Simulation summary

tetragonal CdZn<sub>2</sub>WAs<sub>4</sub> [I-42m]; DFT (PBEsol); volume 23.5 Å³/atom
monoclinic Cd<sub>2</sub>SnSe<sub>3</sub>S [Cm]; DFT (r2SCAN); volume 29.2 Å³/atom
cubic Li<sub>2</sub>BeF<sub>4</sub> [Fd-3m]; r2SCAN+rVV10; volume 8.1 Å³/atom; vs expt.: Li2BeF4 (R-3): volume = 10.82 Å³/atom (diffraction)
Ga5N3As2 [R3m]; DFT (r2SCAN); volume 15.5 Å³/atom
LiY4Co3C4 [Fmmm]; DFT (r2SCAN); volume 15.7 Å³/atom
BeS0.892Se0.108 [F-43m], random alloy; DFT (r2SCAN); volume 14.7 Å³/atom
trigonal CaSn<sub>2</sub>Te<sub>3</sub> [P-3m1], -1% isotropic strain within the (0001) plane; PET-OMat-S (machine-learned potential); volume 32.9 Å³/atom
In3GaO6 [Cmc21], at 12 GPa; DFT (r2SCAN); volume 11.3 Å³/atom
hexagonal PuZn<sub>2</sub> [P6/mmm]; hybrid DFT (HSE06); volume 19.6 Å³/atom; vs expt.: PuZn2 (Fd-3m): volume = 19.47 Å³/atom (diffraction)
BaPt2Zn4 [I4/mmm]; mBEEF; volume 17.4 Å³/atom
rhombohedral Mg<sub>3</sub>CdPdPtCu<sub>6</sub> [R3m]; DFT (r2SCAN); volume 14.8 Å³/atom
Cd2HgZnSe4 [Pm]; DFT (PBEsol); volume 26.9 Å³/atom
trigonal Ga<sub>5</sub>AlP<sub>4</sub>As<sub>2</sub> [P3m1], +1% [11-20] uniaxial strain; PET-OMat-S (machine-learned potential); volume 22.3 Å³/atom
orthorhombic Nb<sub>2</sub>Pd [Fmmm], +0.5% isotropic strain within the (100) plane; HSE12s; volume 16.6 Å³/atom
triclinic FrKH<sub>4</sub> [P1]; DFT (r2SCAN); volume 22.7 Å³/atom
ponomarevite (K<sub>4</sub>Cu<sub>4</sub>OCl<sub>10</sub>); DFT (r2SCAN); volume 24.9 Å³/atom; vs expt.: volume = 24.91 Å³/atom (diffraction)
orthorhombic BaBiO(BO<sub>3</sub>) [Pnma]; r2SCAN+rVV10; volume 15.1 Å³/atom
Ti4BN3 [R-3m]; DFT (r2SCAN); volume 9.9 Å³/atom
Cd2Zn3S3Se2 [R3m], +0.8% uniaxial strain along [0001]; Stillinger-Weber (force field); volume 23.1 Å³/atom
cubic Be<sub>4</sub>TeO<sub>3</sub> [P-43m]; MACE-MPA-0 (machine-learned potential); volume 10.1 Å³/atom
monoclinic Cd<sub>2</sub>Hg<sub>4</sub>S<sub>3</sub>Se<sub>3</sub> [Cm], -1.6% isotropic strain within the (100) plane; Stillinger-Weber (force field); volume 26.1 Å³/atom
tetragonal RuRh<sub>2</sub> [I4/mmm]; DFT (r2SCAN); volume 13.6 Å³/atom
NaCaBiCl6 [P-31c]; r2SCAN+rVV10; volume 27.7 Å³/atom
triclinic C<sub>20</sub>H<sub>17</sub>N<sub>3</sub>O<sub>3</sub> [P1], 1.5 GPa; r2SCAN+D3(BJ); volume 8.6 Å³/atom; vs expt.: C20H17N3O3 (P1) at ambient pressure: volume = 10.45 Å³/atom (293 K, diffraction)